At the CHGNet 0.3.0 (machine-learned potential) level, Bi<sub>4</sub>Rh<sub>3</sub>CoP<sub>4</sub> in No. 1 (ε<sub>biax</sub> = -3% in the (100) plane) shows a volume of 19.6 Å³ per atom.
At the HISS level, L11 PdPt shows a volume of 14.9 Å³ per atom.
According to DFT (r2SCAN), SnSr<sub>2</sub>Ge<sub>2</sub> in No. 65 has a volume of 28.2 Å³ per atom.
At the rigid-ion Morse (force field) level, Al2TiO5 in Pnnm (at 20 GPa) shows a volume of 10.4 Å³ per atom.
According to DFT (r2SCAN), NbAs2 in C2/m has a volume of 18.2 Å³ per atom. In experiments on it, the volume is 18.01 Å³/atom (295 K, diffraction).
At the DFT-LDA level, α-Ti shows a volume of 16.2 Å³ per atom. In the lab, it shows a volume of 17.66 Å³/atom (diffraction).
According to DFT (PBEsol), DyInCu₃Au in R3m has a volume of 16.3 Å³ per atom.
At the HISS level, Zn<sub>3</sub>VNb<sub>2</sub>Ti<sub>6</sub> in No. 65 shows a volume of 16.2 Å³ per atom.